First-principles data

1. InRb$_2$Sr [P4/mmm, #123]: DFT-HSE06 B$_0$ 6 GPa
2. rutile magnesium difluoride [P4$_2$/mnm, #136], interstitial Cu atom: r2SCAN with HSE06 band edges (remark: further charges may be stable) (+3/+2) level's depth below the conduction band minimum 9.28 eV, (+2/+1) level relative to the valence band maximum 3.30 eV, (+2/+1) level's depth below the conduction band minimum 6.17 eV
3. dicalcium germanate (Ca$_2$GeO$_4$) [P2$_1$/c, #14]: DFT-r2SCAN ρ$_{calc}$ 3.94 g/cm³, energy above the lowest-energy combination of other phases 42 meV/atom, E$_{coh}$ 5.53 eV atom⁻¹; vs lab value: Ca2GeO4 (γ, olivine type, Pnma): density 3.53 g/cm³
4. Be2GeSiP4 [I-4], As on Si's site, in the growth that favours it most: r2SCAN with HSE06 band edges midgap formation energy 0.88 eV
5. stannite CuInS$_4$Zn$_2$ [I$\bar{4}$2m, #121], at 600 K: DFT-r2SCAN median mean free path of heat-carrying phonons 88 nm, median speed of heat-carrying phonons 2.6 km/s, median relaxation time of heat-carrying phonons 34 ps
6. zinc-blende mercuric selenide [F$\bar{4}$3m, #216]: Stillinger-Weber (force field) mean atomic volume 28.1 A^3/atom; vs lab value: volume 28.15 Å³/atom (diffraction)
7. NaO$_4$Rb$_3$Ti(001) slab [P2$_1$/c, #14], outermost layer Rb, subsurface O, Rb and RbNa: DFT-r2SCAN Rb surface-atom displacement along the outward normal, referenced to the slab center 0.04 Å
8. Cu$_3$Ga$_3$Ti$_2$ [Pmmm, #47]: DFT-r2SCAN formation energy per atom -0.28 eV atom⁻¹
9. Fe$_4$GaZn [C2/m, #12], spins parallel: DFT-PBEsol cell parameter a 8.579 Å, unit-cell parameter b 4.028 Å, lattice constant c 4.994 Å, ρ$_{calc}$ 8.473 g/cm³, mean nearest-neighbor separation 2.444 Å
10. BiC$_2$Sc$_4$Zn [P$\bar{6}$m2, #187]: DFT-r2SCAN (remark: metallic, and in good metals electrons carry most of the heat) Pugh ratio (K/G) 1.81, longitudinal wave speed c$_L$ 5.31 km/s, shear sound velocity 2.99 km/s, average sound velocity 3.33 km/s, characteristic Debye temperature Θ 379 K, minimum phonon thermal conductivity 0.92 W/(m K)
11. LaMnSbO [P4/nmm], (101) surface, ending in La over MnO, from the bulk band edges: DFT-r2SCAN conduction band minimum below the vacuum level 2.20 eV
12. BaZn2Si2O7 [Cmcm]: DFT-r2SCAN largest component of the Pockels tensor 0.00 pm/V, largest product of the cubed refractive index and the Pockels coefficient 0.00 pm/V, maximum electro-optic figure of merit n³r/ε (ε along the field) 0.00 pm/V
13. LaRuSi [P4/nmm, #129]: DFT-r2SCAN B$_0$ 70 GPa
14. BaSrOSe [Pca21]: r2SCAN with spin–orbit coupling VB spin splitting 0.00 meV, conduction band spin-splitting energy 0.00 meV
15. Ti3RhGe2 [Immm]: DFT-r2SCAN absorption cross section per particle volume (C$_{abs}$/V) for a small sphere immersed in water, 400 to 700 nm 15 μm²/μm³, absorption cross section per particle volume (C$_{abs}$/V) for a small sphere immersed in water, 700 to 1350 nm 4.9 μm²/μm³
16. Bi$_4$Te$_3$ [R$\bar{3}$m, #166]: r2SCAN+rVV10 (remark: metallic, and in good metals electrons carry most of the heat) Pugh ratio (K/G) 1.75, longitudinal wave speed c$_L$ 2.64 km/s, shear sound velocity 1.51 km/s, average sound velocity 1.67 km/s, characteristic Debye temperature Θ 152 K, minimum phonon thermal conductivity 0.29 W/(m K)